DFT results

At the r2SCAN level, Ba₇Nb₃O₁₅ in P1 (remark: without LO-TO splitting) shows a highest Γ-point phonon frequency of 789 cm⁻¹.

According to HSE06, hexagonal Gd₂O₃ (-3.6% (101̄0) biaxial strain, out-of-plane dimension fixed) (remark: without LO-TO splitting) has a highest Γ-point phonon frequency of 525 cm⁻¹. In the lab, unstrained Gd2O3 (Ia-3) shows a highest zone-centre phonon of 569 cm⁻¹ (powder, Raman).

At the PBEsol level, InGaAl₂N₄ in C2/m (at a pressure of 4 GPa) (remark: without LO-TO splitting) shows a highest Γ-point phonon frequency of 694 cm⁻¹.

According to r2SCAN+rVV10, CsICl₂ in R3̄m (remark: without LO-TO splitting) has a highest Γ-point phonon frequency of 265 cm⁻¹.

According to PBEsol, Ti₂VRh in P4/mmm (remark: without LO-TO splitting) has a highest Γ-point phonon frequency of 305 cm⁻¹.

At the r2SCAN+U level, Fe₃O₂F₂ in Pmma (remark: has imaginary modes; without LO-TO splitting) shows a highest Γ-point phonon frequency of 627 cm⁻¹.

At the PBEsol level, Cd2SSe in I41/amd (+1.5% biaxial strain in the (001) plane, other dimensions held) (remark: without LO-TO splitting) shows a highest Γ-point phonon frequency of 236 cm⁻¹.

According to HSE06, YAu in P63/mmc (remark: without LO-TO splitting) has a highest Γ-point phonon frequency of 143 cm⁻¹.

According to r2SCAN, ZrZnPb₂ in P4/mmm (at a pressure of 1.5 GPa) (remark: without LO-TO splitting) has a highest Γ-point phonon frequency of 162 cm⁻¹.

According to PBEsol, RbGe₂N₂I₃ in Pmmn (remark: without LO-TO splitting) has a highest Γ-point phonon frequency of 676 cm⁻¹.

According to r2SCAN, Mg₃Cu₃S₄Te₂ in P3m1 (remark: without LO-TO splitting) has a highest Γ-point phonon frequency of 398 cm⁻¹.

At the r2SCAN+D3(BJ) level, TeAsCl in P6₃mc (+1.2% [11̄00] uniaxial strain) (remark: without LO-TO splitting) shows a highest Γ-point phonon frequency of 261 cm⁻¹.

According to r2SCAN, Cr₂InGaO₈ in Imm2 (remark: without LO-TO splitting) has a highest Γ-point phonon frequency of 752 cm⁻¹.

According to PBEsol+D3(BJ), orthorhombic SiS₂ (+3% [100] uniaxial strain) (remark: doubtful: it relaxed to a cell whose proportions differ from the given one's by over 8%; without LO-TO splitting) has a highest Γ-point phonon frequency of 615 cm⁻¹. Experimentally, unstrained SiS2 (bulk chain structure of edge-sharing tetrahedra, Ibam) has a highest zone-centre phonon of 630 cm⁻¹ (Raman).

According to HSE06, ZrPdGe in P6̄m2 (remark: without LO-TO splitting) has a highest Γ-point phonon frequency of 238 cm⁻¹.

According to r2SCAN, Sc₂InS₄ in Fd3̄m (remark: without LO-TO splitting) has a highest Γ-point phonon frequency of 329 cm⁻¹.

According to r2SCAN, SrRhGa in P4/nmm (+1.5% isotropic strain within the (001) plane) (remark: without LO-TO splitting) has a highest Γ-point phonon frequency of 217 cm⁻¹.

According to r2SCAN, A15 Mo₃Si (at the lattice parameters of Ti₃Si) (remark: without LO-TO splitting) has a highest Γ-point phonon frequency of 298 cm⁻¹.

At the r2SCAN level, BaZnCO₃F₂ in P6₃/m (remark: without LO-TO splitting) shows a highest Γ-point phonon frequency of 1460 cm⁻¹.

At the r2SCAN level, Be₃Zn₃S₅Se in P3m1 (remark: without LO-TO splitting) shows a highest Γ-point phonon frequency of 628 cm⁻¹.

At the vdW-DF-cx level, TiPd₂O₆ in P3̄1m (remark: without LO-TO splitting) shows a highest Γ-point phonon frequency of 702 cm⁻¹.

At the r2SCAN level, Sr2Np2O7 in P21/m (remark: without LO-TO splitting) shows a highest Γ-point phonon frequency of 685 cm⁻¹.

At the PET-OMAD-S (machine-learned potential) level, TiRhAs in F4̄3m (remark: without LO-TO splitting) shows a highest Γ-point phonon frequency of 245 cm⁻¹.

According to PBEsol, BaNiZnCl6 in P312 (remark: without LO-TO splitting) has a highest Γ-point phonon frequency of 274 cm⁻¹.